| compound | space group | system | method | result | expt. |
|---|---|---|---|---|---|
| Ni2In-type MnFeGe | P63/mmc | - | GGA-PBE | mean atomic volume 12.6 Å³ per atom | - |
| Ag2 Cr1 K3 Te3 | P4/nmm | - | r²SCAN | largest site-resolved magnetic moment 4.07 Bohr magnetons; magnetization 0.00 T; E(lowest non-FM order) − E(FM) -273 meV per magnetic atom | - |
| B1 Ga1 N1 P1 | P3m1 | +1.5% (0001) biaxial strain | GGA-PBEsol | cell parameter a 3.227 angstrom; unit-cell edge length c 5.334 angstrom; crystallographic density D_x 4.332 g/cm³; mean nearest-neighbor separation 1.785 angstrom; shortest P–neighbor distance in the first coordination shell 2.000 angstrom; maximum distance from P to its first-shell neighbors 2.000 angstrom | - |
| KNiCl3 (potassium trichloronickelate(II)) | P6_3cm | - | r2SCAN+U+rVV10 | heat of formation -1.53 eV per atom | - |
| K2LiLuP2 | Ibam | - | r2SCANh | calculated direct gap E_g^dir 2.31 eV; crystallographic density D_x 3.32 g/cm³ | - |
| Mo1 Os5 Si4 | P4/mmm | - | r²SCAN | crystallographic density D_x 14.70 g/cm³; E_compound − E_competing phases 55 meV per atom; energy of cohesion 6.76 eV per atom; electronic density of states at the Fermi level N(E_F) 0.32 per eV per atom | - |
| In1 S2 Zr1 | R3m | - | r²SCAN | crystallographic density D_x 4.78 g/cm³; E_compound − E_competing phases 45 meV per atom; energy of cohesion 4.80 eV per atom; electronic density of states at the Fermi level N(E_F) 0.49 per eV per atom | - |
| F8 Mn3 Na2 | R-3m | - | GGA-PBE | crystallographic density D_x 3.11 g/cm³; E_compound − E_competing phases 22 meV per atom; energy of cohesion 4.22 eV per atom | - |
| Cu2 S3 Si1 | Cmc2_1 | - | r2SCANh | calculated direct gap E_g^dir 2.50 eV; crystallographic density D_x 3.97 g/cm³; E_compound − E_competing phases -13 meV per atom | density 3.81 g/cm³ (high-temperature form); Cu2 S3 Si1 (Cc): band gap 2.56 eV (powder) |
| defect chalcopyrite zinc gallium telluride | - | - | r²SCAN | mean atomic volume 30.8 Å³ per atom | - |
| C1 N3 Ti3 V1 | P4mm | - | SevenNet-l3i5 (machine-learned potential) | lowest optical phonon frequency at Γ (imaginary shown as negative) 146.0 cm-1 | - |
| Be2 Pt1 Rh1 | Fm-3m | - | r²SCAN | resistivity ρ at 300 K 2.8 μΩ-cm | - |
| B2 P1 Ti1 V1 | P3m1 | - | r²SCAN | r2SCAN resistivity of a square wire of width 8 nm at 300 K 69.7 μΩ-cm | - |
| tetragonal Cu3SnS4 | - | - | r²SCAN | mean atomic volume 19.2 Å³ per atom | - |
| AgGaTe2 (silver gallium ditelluride) | I-42d | - | GGA-PBEsol | bulk modulus K 49 GPa | bulk modulus 41.21 GPa (powder) |
| Mg1 N2 Th1 | R-3m | - | r²SCAN | crystallographic density D_x 7.98 g/cm³; E_compound − E_competing phases 137 meV per atom; energy of cohesion 5.63 eV per atom | - |